According to HSE06 hybrid DFT, ScHf2N3 [P-3m1] has a formation energy of -1.92 eV/atom. At the r2SCAN meta-GGA level, barium carbonate [C2/m] shows a volume of 15.7 Å³/atom. In the lab, BaCO3 (Pnma) shows a volume of 15.23 Å³/atom (diffraction). At the r2SCAN meta-GGA level, Ca6GaSi2 [Immm] shows a resistivity times mean free path along worst axis of 76.1 ×10⁻¹⁶ Ω m² and a spin polarisation of current of -23 %. At the MACE-MPA-0 (machine-learned potential) level, Ga5AlN4As2 [P3m1] (remark: without LO-TO splitting) shows a highest zone-center phonon frequency of 519 cm-1. At the HSE06 hybrid DFT level, N on Se's site in Bi2Se2S [Pnma] (site 4c at 0.22 0.25 0.3) shows a transition level above valence band (+1/-1) of 0.35 eV and a transition level below conduction band (+1/-1) of 1.18 eV. At the r2SCAN+rVV10 level, a neutral vacancy on the Pb sublattice (V_Pb) in ordered PbSe0.5S0.5 [R-3m] shows a change of the net moment by a vacancy of 0.00 μB. According to r2SCAN with spin–orbit coupling, C5H11Cl2N3 [P2_1] has a valence spin splitting of 7 meV and a conduction spin splitting of 0.00 meV. At the r2SCAN meta-GGA level, Zr2Ti2Zn [C2/c] shows a shear modulus of 34.7 GPa, a Young's modulus of 92.9 GPa, a Poisson ratio of 0.34, a density of 6.04 g/cm³, a hydrostatic bulk modulus of 95.1 GPa and a universal anisotropy index of 1.3.